{"compound": "BaSrSi", "space_group": "#62", "method": "r²SCAN", "ΔE_f [eV atom⁻¹]": -0.47}
{"compound": "Rb2PtI5", "space_group": "#65", "method": "r²SCAN+rVV10", "ΔE_f [eV atom⁻¹]": -0.94}
{"compound": "Hf2Co3Si", "space_group": "P63/mmc", "method": "MACE-MPA-0 (machine-learned potential)", "ΔE_f [eV atom⁻¹]": -0.63}
{"compound": "Y1.25Er3.75Si3", "space_group": "#193", "system": "substitutionally disordered alloy", "method": "r²SCAN", "ΔE_f [eV atom⁻¹]": -0.79}
{"compound": "Cs3CuCd2F9", "space_group": "#12", "method": "r²SCAN+U", "ΔE_f [eV atom⁻¹]": -2.61}
{"compound": "CsRh2P2", "space_group": "#139", "method": "r²SCAN", "ΔE_f [eV atom⁻¹]": -0.87}
{"compound": "Au2SbSe3", "space_group": "#2", "method": "r²SCAN+rVV10", "ΔE_f [eV atom⁻¹]": -0.02}
{"compound": "CuSc3O5", "space_group": "#55", "method": "r²SCAN+U", "ΔE_f [eV atom⁻¹]": -3.28}
{"compound": "Y4ON3", "space_group": "#221", "method": "r²SCAN", "ΔE_f [eV atom⁻¹]": -2.30}
{"compound": "Zr2Fe3Ir", "space_group": "#166", "method": "r²SCAN", "ΔE_f [eV atom⁻¹]": -0.43}
{"compound": "Tl2SbBi", "space_group": "#122", "method": "LDA", "remark": "doubtful: it includes the strain energy of another functional's geometry", "ΔE_f [eV atom⁻¹]": 0.20}
{"compound": "CsCl-type HfRu", "method": "OFR2", "ΔE_f [eV atom⁻¹]": -0.80, "experimental value": "formation enthalpy = -183.6 kJ/mol (calorimetry)"}